Within PBEsol, C2HfSi (space group R3m) ((0001) plane strained biaxially by +1.2%) is found to have a lowest ω_opt(Γ) (< 0 if imaginary) of 130.9 cm⁻¹.
As measured, unstrained AsB (F-43m) has a thermal conductivity of 1200 W/(m K) (300 K). As measured, unstrained AsB (zincblende, F-43m) has a thermal conductivity of 1260 W/(m K) (single crystal, 298 K, isotopically pure 10B, highest of many spots, time-domain thermoreflectance). Within PBEsol, cubic AsB (space group F-43m) ((111) plane strained biaxially by +2.4%) is found to have a lowest ω_opt(Γ) (< 0 if imaginary) of 655.5 cm⁻¹, an average κL at 300 K of 1075 W/m·K, a κL (⊥ c, 300 K) of 1057 W/m·K, a κph ∥ c at 300 K of 1110 W/m·K and an average κL at 300 K (isotopically pure) of 1228 W/m·K.
When SZn (cubic, F-43m) is measured, the thermal conductivity is 27 W/(m K) (single crystal, undoped). When unstrained SZn (F-43m) is measured, the thermal conductivity is 27 W/(m K) (300 K). When unstrained SZn (zincblende, F-43m) is measured, the thermal conductivity is 26.5 W/(m K) (273 K). Within PBEsol, sphalerite (SZn) ((001) plane strained biaxially by +2%) is found to have a lowest ω_opt(Γ) (< 0 if imaginary) of 269.1 cm⁻¹, an average κL at 300 K of 38.13 W/m·K, a κL (⊥ c, 300 K) of 38.91 W/m·K, a κph ∥ c at 300 K of 36.56 W/m·K and an average κL at 300 K (isotopically pure) of 43.10 W/m·K.
CN2Nb2Zr (space group P3m1) was studied in PET-OMat-S (machine-learned potential), where its lowest ω_opt(Γ) (< 0 if imaginary) equals 111.2 cm⁻¹.
Within LDA, RbS2Y (space group R-3m) is found to have a lowest ω_opt(Γ) (< 0 if imaginary) of 83.73 cm⁻¹.
ordered Hf0.5Ti0.5N (space group P-6m2) (fixed HfZrN2 cell) was studied in PET-OMAD-S (machine-learned potential), where its lowest ω_opt(Γ) (< 0 if imaginary) equals 138.7 cm⁻¹.
Experimentally, unstrained As2Ru (Pnnm) has a thermal conductivity of 16 W/(m K) (polycrystal, 295 K, laser flash). Within PET-MAD-S 1.6 (machine-learned potential), anduoite (As2Ru) ((001) plane strained biaxially by +2%) is found to have a lowest ω_opt(Γ) (< 0 if imaginary) of 126.2 cm⁻¹, an average κL at 300 K of 28.08 W/m·K and an average κL at 300 K (isotopically pure) of 31.13 W/m·K.
CNNb4Si2 (space group P-3m1) was studied in PET-MAD-S 1.6 (machine-learned potential), where its lowest ω_opt(Γ) (< 0 if imaginary) equals 115.5 cm⁻¹.
Within LDA, CuTa2W (space group P4/mmm) is found to have a lowest ω_opt(Γ) (< 0 if imaginary) of 105.2 cm⁻¹.
Within GFN1-xTB (tight binding), NiSi2 (space group Fm-3m) is found to have a lowest ω_opt(Γ) (< 0 if imaginary) of 175.6 cm⁻¹.
Within PBEsol, tetragonal C2Sr is found to have a lowest ω_opt(Γ) (< 0 if imaginary) of 194.7 cm⁻¹.
HfN4Ti2Zr (space group P4/mmm) was studied in MACE-MPA-0 (machine-learned potential), where its lowest ω_opt(Γ) (< 0 if imaginary) equals 95.62 cm⁻¹.
Within PET-OMat-S (machine-learned potential), NiSi4Ti (space group F222) is found to have a lowest ω_opt(Γ) (< 0 if imaginary) of 70.67 cm⁻¹.
Within PBEsol, matlockite-type CaClF (pressure: 2 GPa) is found to have a lowest ω_opt(Γ) (< 0 if imaginary) of 152.2 cm⁻¹, an average κL at 300 K of 4.355 W/m·K, a κL (⊥ c, 300 K) of 5.114 W/m·K, a κph ∥ c at 300 K of 2.836 W/m·K and an average κL at 300 K (isotopically pure) of 4.422 W/m·K.
Within LDA, RuCuAl (space group F-43m) is found to have a lowest ω_opt(Γ) (< 0 if imaginary) of 228.7 cm⁻¹.
CuO2Sn (space group P4mm) was studied in vdW-DF-cx (remark: doubtful: it relaxed to a cell whose proportions differ from the given one's by over 8%), where its lowest ω_opt(Γ) (< 0 if imaginary) equals 149.6 cm⁻¹.
Heusler GeLiPd2 (space group Fm-3m) (-3% strain along the [001] axis, no transverse cell relaxation) was studied in PET-MAD-S 1.6 (machine-learned potential), where its lowest ω_opt(Γ) (< 0 if imaginary) equals 123.9 cm⁻¹.
When B2Hf (P6/mmm) at ambient pressure is measured, the resistivity is 8.8 μΩ cm (293 K) and the resistivity is 10 μΩ cm. hexagonal B2Hf (pressure: 7.5 GPa) was studied in PBEsol, where its lowest ω_opt(Γ) (< 0 if imaginary) equals 468.3 cm⁻¹, its phonon-limited in-plane resistivity ρab at 300 K equals 3.965 μΩ-cm, its phonon-limited resistivity along the c axis at 300 K equals 4.931 μΩ-cm, its total EPC strength λ equals 0.116 and its electronic mean free path at T = 300 K equals 53.84 nm.
Within PBEsol, vacancy-ordered double perovskite Cs2SnCl6 (space group Fm-3m) (-1% biaxial strain in the (001) plane) is found to have a lowest ω_opt(Γ) (< 0 if imaginary) of 45.98 cm⁻¹.
Within MACE-MPA-0 (machine-learned potential), O8Ti3V (space group Cm) is found to have a lowest ω_opt(Γ) (< 0 if imaginary) of 82.29 cm⁻¹.
In the lab, CW (P-6m2) at ambient pressure shows a resistivity of 19.2 μΩ cm (printed as conductivity). In the lab, CW (δ-CW, hexagonal, P-6m2) at ambient pressure shows a resistivity of 20 μΩ cm. Within r²SCAN, delta-CW (pressure: 5 GPa) is found to have a lowest ω_opt(Γ) (< 0 if imaginary) of 585.4 cm⁻¹, a phonon-limited in-plane resistivity ρab at 300 K of 12.07 μΩ-cm, a phonon-limited resistivity along the c axis at 300 K of 11.86 μΩ-cm, a total EPC strength λ of 0.156 and an electronic mean free path at T = 300 K of 26.22 nm.
BInN2 (space group Cm) was studied in PET-OMAD-S (machine-learned potential), where its lowest ω_opt(Γ) (< 0 if imaginary) equals 85.13 cm⁻¹.
L12 PdCu3 (space group Pm-3m) (+1% biaxial strain in the (111) plane) was studied in PET-OMAD-S (machine-learned potential), where its lowest ω_opt(Γ) (< 0 if imaginary) equals 137.7 cm⁻¹.
Within MACE-MPA-0 (machine-learned potential), RuRhAl2 (space group P4/mmm) is found to have a lowest ω_opt(Γ) (< 0 if imaginary) of 151.6 cm⁻¹.
BGaPSb (space group P3m1) ((0001) plane strained biaxially by +1%) was studied in PBEsol, where its lowest ω_opt(Γ) (< 0 if imaginary) equals 72.86 cm⁻¹, its average κL at 300 K equals 63.99 W/m·K, its κL (⊥ c, 300 K) equals 69.99 W/m·K, its κph ∥ c at 300 K equals 51.99 W/m·K and its average κL at 300 K (isotopically pure) equals 67.35 W/m·K.
O3-NaO2Sc (pressure: 2 GPa) was studied in PBEsol (remark: doubtful), where its lowest ω_opt(Γ) (< 0 if imaginary) equals 185.6 cm⁻¹, its average κL at 300 K equals 13.37 W/m·K, its κL (⊥ c, 300 K) equals 16.37 W/m·K, its κph ∥ c at 300 K equals 7.360 W/m·K and its average κL at 300 K (isotopically pure) equals 13.37 W/m·K.
Within PET-OMAD-S (machine-learned potential), hcp Re (space group P63/mmc) (-1.2% biaxial strain in the (0001) plane) is found to have a lowest ω_opt(Γ) (< 0 if imaginary) of 119.8 cm⁻¹.
Within PBEsol, vacancy-ordered double perovskite Cs2I6Te is found to have a lowest ω_opt(Γ) (< 0 if imaginary) of 12.62 cm⁻¹.
Within PBE+D3(BJ), AlInS3 (space group Cm) (ε_[010] = -2%, uniaxial) is found to have a lowest ω_opt(Γ) (< 0 if imaginary) of 48.60 cm⁻¹, an average ε∞ of 6.815 and a n∞ (orientational average) of 2.611.
Measurements on CaF2 (Fm-3m) find a thermal conductivity of 10 W/(m K) (295 K). Within PBEsol, CaF2 (space group Fm-3m) is found to have a lowest ω_opt(Γ) (< 0 if imaginary) of 254.0 cm⁻¹, an average κL at 300 K of 9.562 W/m·K and an average κL at 300 K (isotopically pure) of 9.609 W/m·K.
Within GFN1-xTB (tight binding), ordered W0.5Mo0.5S2 (space group P-6m2) (+2% equibiaxial strain in (0001), other strain components zero) (remark: doubtful: it relaxed to a cell whose proportions differ from the given one's by over 8%) is found to have a lowest ω_opt(Γ) (< 0 if imaginary) of 20.69 cm⁻¹.
Within EAM (force field), AuPt (space group P-6m2) ((0001) plane strained biaxially by +2.25%) (remark: doubtful: it relaxed to a cell whose proportions differ from the given one's by over 8%) is found to have a lowest ω_opt(Γ) (< 0 if imaginary) of 72.32 cm⁻¹.